DFT results

According to DFT (r2SCAN), SnNbS2 [P6_3/mmc, No. 194] has an atomic volume of 21.1 Å³ per atom. In the lab, it shows a volume of 20.78 Å³/atom (diffraction).
At the DFT (r2SCAN) level, LaCo4B4 [P4_2/n, No. 86] shows an atomic volume of 10.5 Å³ per atom.
According to r2SCAN+rVV10, ordered Rb2Se0.5S0.5 [R-3m, No. 166] has an atomic volume of 40.2 Å³ per atom.
At the r2SCAN+rVV10 level, GeAs [R-3m, No. 166] shows an atomic volume of 24.1 Å³ per atom.
According to r2SCAN+U, MgV2(PO4)2 [C2/c, No. 15] has an atomic volume of 11.3 Å³ per atom.
At the DFT (LDA) level, Sn2S [P63/mmc] shows an atomic volume of 23.5 Å³ per atom.
At the r2SCAN+U level, InTiF4 [Pnma] shows an atomic volume of 16.2 Å³ per atom.
At the DFT (r2SCAN) level, CsFe4Te4 [Cmmm, No. 65] shows an atomic volume of 31.8 Å³ per atom.
According to r2SCAN+rVV10, Ag2HgSnSe3S [Cm, No. 8] has an atomic volume of 26.6 Å³ per atom.
At the DFT-PBEsol level, TaMoCo2 [P21/m] shows an atomic volume of 13.1 Å³ per atom.
According to DFT (r2SCAN), CoSn3 [I41/acd] has an atomic volume of 21.0 Å³ per atom.
At the DFT (r2SCAN) level, TaNbInC [P-3m1] shows an atomic volume of 15.7 Å³ per atom.
According to HSEsol, Ga13Al14Ge2As27 [R3, No. 146] has an atomic volume of 22.4 Å³ per atom.
According to DFT (r2SCAN), LiAu4Al [C2/m, No. 12] has an atomic volume of 16.0 Å³ per atom.
According to r2SCAN+rVV10, Rb2Sc6Te9 [P6_3/mcm, No. 193] has an atomic volume of 32.5 Å³ per atom.
At the DFT-PBEsol level, SnPbSeTe [C2, No. 5] shows an atomic volume of 30.2 Å³ per atom.
At the DFT-PBEsol level, TiRh [P4/mmm, No. 123] (under uniaxial strain of -1.5% in the [001] direction) shows an atomic volume of 14.4 Å³ per atom. Experiment gives unstrained TiRh (P4/mmm) a volume of 14.95 Å³/atom (diffraction).
At the DFT (r2SCAN) level, LuAuO2 [R-3m] shows an atomic volume of 15.6 Å³ per atom.
At the DFT (r2SCAN) level, KCN [R3m] (at 20 GPa) shows an atomic volume of 13.1 Å³ per atom.
According to DFT (r2SCAN), Sc2Ni3Ru [P6_3/mmc, No. 194] has an atomic volume of 14.1 Å³ per atom.
According to PET-MAD-S 1.6 (machine-learned potential), MgIn2HfO6 [R-3] (-1.5% uniaxial strain along [1-100]) has an atomic volume of 12.3 Å³ per atom.
At the r2SCAN+rVV10 level, VSb2Se4 [C2/m, No. 12] shows an atomic volume of 26.1 Å³ per atom.
At the r2SCAN+rVV10 level, RbAgPdCl6 [P312, No. 149] shows an atomic volume of 29.3 Å³ per atom.
According to DFT (r2SCAN), VIr2Zn [P4/mmm, No. 123] has an atomic volume of 13.7 Å³ per atom.